{"compound": "Au4HfSc", "space_group": "P4/mmm", "method": "DFT-PBEsol", "volume [Å³ per atom]": 17.9}
{"compound": "wolframite-type NbScO4", "space_group": "P2/c", "method": "DFT-PBEsol", "volume [Å³ per atom]": 11.5}
{"compound": "Co2Ru2MoNb", "space_group": "P-3m1", "system": "(2,2) superlattice", "method": "MACE-MPA-0 (machine-learned potential)", "volume [Å³ per atom]": 13.7}
{"compound": "RhTa6Te", "space_group": "Cmcm", "method": "DFT-PBEsol", "volume [Å³ per atom]": 18.7}
{"compound": "O", "space_group": "I4/mmm", "system": "under 2 GPa pressure", "method": "optB88-vdW", "volume [Å³ per atom]": 10.0}
{"compound": "ScCuAs2", "space_group": "P4/nmm", "method": "DFT-r2SCAN", "volume [Å³ per atom]": 16.9}
{"compound": "Ga4PAsSb2", "space_group": "Amm2", "system": "under 0.5 GPa pressure", "method": "DFT-r2SCAN", "volume [Å³ per atom]": 24.8}
{"compound": "CuBaO2", "space_group": "Cmmm", "system": "uniaxial [010] strain of +0.8%", "method": "WC", "volume [Å³ per atom]": 15.1}
{"compound": "SnPtTe4", "space_group": "Imma", "method": "DFT-PBEsol", "volume [Å³ per atom]": 30.3}
{"compound": "Hf2AsN", "space_group": "R3m", "method": "DFT-r2SCAN", "volume [Å³ per atom]": 15.3}
{"compound": "ScNaFr2I6", "space_group": "Fm-3m", "method": "r2SCAN+rVV10", "volume [Å³ per atom]": 42.3}
{"compound": "FeCr", "space_group": "P4/nmm", "method": "DFT-r2SCAN", "volume [Å³ per atom]": 12.3}
{"compound": "Sc4CBr5", "space_group": "C2/m", "method": "r2SCAN+rVV10", "volume [Å³ per atom]": 22.2}
{"compound": "SnS", "space_group": "Cmc21", "measured": "SnS (Pnma): volume 24.19 Å³/atom (diffraction)", "method": "r2SCAN+rVV10", "volume [Å³ per atom]": 24.7}
{"compound": "Rh5Sn2Ge", "space_group": "Pbam", "method": "DFT-r2SCAN", "volume [Å³ per atom]": 15.3}
{"compound": "cubic perovskite TaKO3", "system": "+0.5% (110) biaxial strain", "measured": "unstrained TaKO3 (Pm-3m): volume 12.69 Å³/atom (298 K, diffraction)", "method": "r2SCAN-L", "volume [Å³ per atom]": 12.9}